Calculated properties

## cubic diamond (C), +1.6% strain applied along the [001] axis
PBE+D4 results
computed smallest direct gap: 5.503 eV
experiment: unstrained C (diamond, Fd-3m): smallest direct gap = 7.02 eV (single crystal, 295 K, reflectance)

## C40 CrSi₂
DFT (LDA) results
computed smallest direct gap: 0.514 eV
experiment: smallest direct gap = 0.67 eV (optical absorption)

## Mg2SiO4 in Fd-3m, -1.6% biaxial strain in the (001) plane
HSE06@PBE results
computed smallest direct gap: 7.138 eV
experiment: unstrained Mg2SiO4 (forsterite, olivine, Pnma): band gap = 8.8 eV (approximate)

## Ga₂S₂Te in I4₁md, (001)-plane biaxial strain: +1.6%
HSE06@PBE results
computed smallest direct gap: 3.120 eV

## zincblende TeZn (1 1 0), thickness t = 17.2 Å
hybrid DFT (HSE06) results
computed smallest direct gap: 2.549 eV
experiment: bulk TeZn (F-43m): band gap = 2.26 eV (298 K)

## Cu2O in Pn-3m, +1% biaxial strain in the (001) plane
GW (G0W0 from PBE) results
computed smallest direct gap: 1.067 eV
experiment: unstrained Cu2O (Pn-3m): band gap = 2.1 eV (298 K)

## ordered Sc₀.₅In₀.₅N in P3m1
GW (G0W0 from PBE) results
computed smallest direct gap: 2.101 eV

## F₆NaP in Fm-3m, (001)-plane biaxial strain: +1.5%
HSE06@PBE results
computed smallest direct gap: 9.734 eV

## wurtzite ZnO in P63mc
HSE06@PBE results
computed smallest direct gap: 2.559 eV
experiment: band gap = 3.2 eV (bulk)

## CK in I4₁/acd
B3LYP results
computed smallest direct gap: 4.973 eV

## Pb2SnTiO6 in Pmm2, +6.75% shear strain between [100] and [001]
hybrid DFT (HSE06) results
computed smallest direct gap: 3.107 eV

## In2GaP3 in P3m1
DFT (PBEsol) results
computed smallest direct gap: 0.534 eV

## normal spinel Mg₂O₄Sn
HSE06@PBE results
computed smallest direct gap: 3.709 eV

## zircon-type O₄VY, -1.5% strain applied along the [110] axis
DFT (PBEsol) results
computed smallest direct gap: 2.882 eV
experiment: unstrained O4VY (zircon, I41/amd): band gap = 3.8 eV (single crystal, optical absorption and reflectance)

## LiScS2 in R-3m, at 8 GPa
GW (G0W0 from PBEsol) results
computed smallest direct gap: 3.940 eV

## AlSe in C2/m, two-dimensional structure, 2-layer
r2SCAN+D3(BJ) results
computed smallest direct gap: 2.797 eV

## BeS₂Zn in P3m1, -2% strain applied along the [0001] axis
PBE0@PBE results
computed smallest direct gap: 5.398 eV

## HgSeTeZn (11-20) in R3m, thickness t = 4.3 Å
hybrid DFT (HSE06) results
computed smallest direct gap: 2.585 eV

## CaCd2P2 in P-3m1
HSE06@PBE results
computed smallest direct gap: 1.686 eV
experiment: band gap = 1.58 eV (powder, photoluminescence)

## cubic GaP, (111)-plane biaxial strain: -2%
PBE+D4 results
computed smallest direct gap: 2.002 eV
experiment: unstrained GaP (F-43m): smallest direct gap = 2.78 eV (298 K, at zone centre)

## AlB₂N₂P in P3m1
PBE0 results
computed smallest direct gap: 3.158 eV

## cubic InP in F-43m, -1.5% strain applied along the [001] axis
GLLB-SC results
computed smallest direct gap: 1.407 eV
experiment: unstrained InP (sphalerite, F-43m): band gap = 1.35 eV (at Γ)

## CsBr in Pm-3m, on the lattice of CsCl
GW (G0W0 from PBE) results
computed smallest direct gap: 6.604 eV
experiment: unstrained CsBr (CsCl type, Pm-3m): band gap = 7.3 eV (mostly low-temperature values)

## K2NiF4-type O₄Sr₂Ti
hybrid DFT (HSE06) results
computed smallest direct gap: 3.671 eV